Crystal; Space group; Case; Theory; Remark; Result; expt.
BaPd5Ga2; No. 71; -; r²SCAN; -; "Drude plasma energy ħΩ_p 3.93 eV; RMS Fermi velocity 6.34 ×10⁵ m/s; bulk resistivity × electron mean free path 21.7 ×10⁻¹⁶ Ω m²; lowest plasma frequency ωp 3.22 eV; plasma frequency along the direction where it is highest 4.83 eV; electrical resistivity times electron mean free path (ρ·λ) for transport along the best axis 15.6 ×10⁻¹⁶ Ω m²"; -
YSnF7; P21; -; r²SCAN; -; "energy above the convex hull 8 meV atom⁻¹; E_coh per atom 5.01 eV atom⁻¹; mass per unit volume 4.21 g/cm^3; formation energy with SOC -3.507 eV atom⁻¹"; -
MoPt2Ag; No. 123; -; r²SCAN; metallic, and in good metals electrons carry most of the heat; "K/G 2.40; speed of sound (longitudinal) 4.51 km/s; transverse elastic wave velocity vt 2.33 km/s; vm 2.61 km/s; Debye temperature 311 K; minimal lattice thermal conductivity (k_min) 0.82 W/(m·K)"; -
HfSnPtS6; No. 149; -; vdW-DF-cx; -; electron band mass 1.01 m_e; -
Ag(NO3)2; P21/c; -; r2SCAN+rVV10; -; "area-normalized exfoliation energy 23.0 meV/Å^2; E_exf per atom 67 meV atom⁻¹; single-layer ionization energy (IE) 7.46 eV; 1L electron affinity 7.00 eV"; -
ordered In0.875Ga0.125P; No. 216; -; r2SCAN+rVV10; -; "rms atomic displacement of indium per Cartesian direction at 298 K 0.101 angstrom; rms atomic displacement of gallium per Cartesian direction at 298 K 0.096 angstrom; rms atomic displacement of phosphorus per Cartesian direction at 298 K 0.094 angstrom"; -
Ta2VBi; No. 129; -; r2SCAN+rVV10; -; enthalpy of formation 0.09 eV atom⁻¹; -
ordered Ta0.75Nb0.25S2; No. 166; -; r2SCAN+rVV10; -; "area-normalized exfoliation energy 21.8 meV/Å^2; E_exf per atom 71 meV atom⁻¹; E_exf (lower-energy stacking) 23.5 meV/Å^2; Fermi-level DOS of the isolated layer 0.52 per eV per atom; monolayer work function 5.23 eV"; -
Hf2Ag2ZnF14; No. 12; -; r²SCAN; doubtful; hole effective mass (harmonic mean over directions) 1.980 m_e; -
ordered SnSe0.8S0.2; No. 139; -; r2SCAN+rVV10; -; N(EF) 0.013 per eV per atom; -
Sr3TiNb4O15; No. 7; -; r²SCAN; -; hole effective mass along [100] 1.3 m_e; -
monoclinic tungstic oxide; No. 14; -; r2SCAN+U; -; enthalpy of formation -2.20 eV atom⁻¹; formation enthalpy -842.9 kJ/mol, or -2.184 eV/atom
Hf5Ru6Al; No. 71; -; r²SCAN; -; computed energy band gap 0.00 eV; -
melt-quenched amorphous (Hf0.67Zr0.2Si0.13)O2; -; -; r2SCAN+rVV10; "a learned potential made the glass; this method failed its lab check; its conductivities tend to be low"; "thermal conductivity at 100 K from Allen-Feldman theory 0.390 W/(m·K); thermal conductivity at 150 K from Allen-Feldman theory 0.545 W/(m·K); thermal conductivity at 200 K from Allen-Feldman theory 0.663 W/(m·K); thermal conductivity at 250 K from Allen-Feldman theory 0.750 W/(m·K); thermal conductivity at 400 K from Allen-Feldman theory 0.891 W/(m·K); thermal conductivity at 500 K from Allen-Feldman theory 0.936 W/(m·K)"; -
Dy3ReO7; No. 20; -; r²SCAN; -; "elastic modulus c11 203 GPa; elastic modulus c12 90.8 GPa; elastic modulus c13 110 GPa; elastic modulus c22 311 GPa; elastic modulus c23 129 GPa; elastic modulus c33 317 GPa"; -
Pd3AuZn4; No. 123; -; r²SCAN; -; computed energy band gap 0.00 eV; -
K6PbGeSe6; No. 8; -; WC; -; electron band mass 0.45 m_e; -
ThCr2Si2-type SmNi2As2; -; -; r²SCAN; -; "electric field gradient Vzz at Ni 1.44 ×10²¹ V/m²; electric field gradient asymmetry η at the nickel nucleus 0.00; Ni quadrupolar coupling magnitude 5.65 MHz; highest zero-field quadrupole resonance frequency of the Ni nuclei 2.83 MHz; electric field gradient Vzz at As 15.4 ×10²¹ V/m²; electric field gradient asymmetry η at the arsenic nucleus 0.00"; -
BePt4S5; I-4m2; -; r²SCAN; -; "mass per unit volume 8.85 g/cm^3; energy relative to competing phases 6 meV atom⁻¹; E_coh per atom 4.80 eV atom⁻¹"; -
Ta3V2C5; -; slab model of the (100) surface, about 9 Å thick ({211} on the underlying cubic axes), with Hf for the outermost Ta; HSE06; -; E_vac − EF 3.57 eV; -
Tl2ZnF4; No. 139; +2% biaxial strain in the (001) plane; r²SCAN; -; "median energy of optical transitions 7.802 eV; E(ε) − E(0) 2.902 meV atom⁻¹; mean biaxial stress (tension positive) 1.547 GPa"; -
LaMg8Zn4; No. 139; -; r²SCAN; -; "imaginary part of the interband dielectric function at 3 eV 8.5; imaginary part of the interband dielectric function at 5 eV 2.5"; -
ordered Mg0.5Cd2.5Ir2Ag; No. 139; -; rev-vdW-DF2; -; density of states within about 0.4 eV of the Fermi energy 0.560 states/eV per atom; -
BaYbMgAs2; No. 36; -; r2SCAN+rVV10; -; "αs (opaque sample) 71 %; visible transmittance T_vis at a film thickness of 10 nm 55 %; hyperbolic spectral bandwidth Δ(ħω) 0.00 eV; average interband ε₂ between 800 and 2500 nm 4.9"; -
CaMgAu4; No. 12; -; r²SCAN; -; "5d orbital population per Au atom (occupied states) 9.8; occupied Au 5d band center relative to the Fermi level -4.44 eV"; -
Sr2IrPtSi2; No. 115; -; HSE06; doubtful: it includes the strain energy of another functional's geometry; enthalpy of formation -0.82 eV atom⁻¹; -
Nb5NiRu6; No. 71; -; r²SCAN; -; volume per atom 15.3 Å³/atom; -
BaPd(PO4)2; No. 148; -; r²SCAN; -; "linear pressure coefficient of Eg 15.6 meV/GPa; computed volumetric deformation potential of the energy gap -1.00 eV; computed volume deformation potential of the minimum direct band gap -1.11 eV; bulk modulus (K) 64.2 GPa"; -
K2NaInCl6; No. 14; -; r2SCAN+rVV10; -; occupied Cl 3p band center relative to the valence band maximum -0.87 eV; -
Y3Sc2In3; No. 71; -; r²SCAN; -; "reflectance at 450 nm 54 %; reflectance at 550 nm 55 %; reflectance at 633 nm 55 %; reflectance at 650 nm 55 %"; -
rock-salt lithium bromide; No. 225; -; PBEsol; -; total (electronic + ionic) dielectric constant 12.7; static permittivity 13.25
WNi3; P63/mmc; -; optPBE-vdW; -; volume per atom 12.1 Å³/atom; -